According to DFT (r2SCAN), BaInSn (P3m1) has a cell volume per atom of 35.6 Å3/atom. According to DFT (r2SCAN), SrIn4 (I4/mmm) has a cell volume per atom of 29.2 Å3/atom. At the DFT (r2SCAN) level, Na2FeCl4 (Pbam) shows a cell volume per atom of 21.8 Å3/atom. At the r2SCANh level, Li2BeF4 (I-42m) shows a cell volume per atom of 10.0 Å3/atom. Measurements on Li2BeF4 (R-3) find a volume of 10.82 Å³/atom (diffraction). According to r2SCAN+rVV10, CaTl3 (Pm-3m) has a cell volume per atom of 27.3 Å3/atom. Experimentally, CaTl3 (Pm-3m) has a volume of 27.54 Å³/atom (diffraction). According to hybrid DFT (HSE06), α-uranic oxide (P-3m1) has a cell volume per atom of 12.5 Å3/atom. Experiment gives UO3 (Pm-3m) a volume of 17.82 Å³/atom (diffraction). According to DFT (r2SCAN), KMo2O6 (Fm-3m) has a cell volume per atom of 12.7 Å3/atom. According to r2SCAN+rVV10, Ra2Ir (Fm-3m) has a cell volume per atom of 36.9 Å3/atom. According to DFT (PBE), ScMo3C4 (P-3m1) has a cell volume per atom of 10.7 Å3/atom. At the vdW-DF-cx level, rosiaite-type lead metaantimonate shows a cell volume per atom of 15.2 Å3/atom. Experimentally, PbSb2O6 (P-31m) has a volume of 14.54 Å³/atom (diffraction). According to r2SCAN+U, Li15Mn7SbO24 (C2) has a cell volume per atom of 8.6 Å3/atom. At the r2SCAN+rVV10 level, ordered Sn0.2Ge0.8Te (R3m) shows a cell volume per atom of 28.1 Å3/atom. According to r2SCAN+rVV10, Y2C2HCl (C2/m) has a cell volume per atom of 16.3 Å3/atom. At the r2SCAN+rVV10 level, CdRuBr6 (C2) shows a cell volume per atom of 28.8 Å3/atom. At the DFT (r2SCAN) level, Ac2Mg3N4 (P-3m1) shows a cell volume per atom of 16.8 Å3/atom. At the r2SCAN+U level, NiP2O5F2 (C2) shows a cell volume per atom of 13.1 Å3/atom.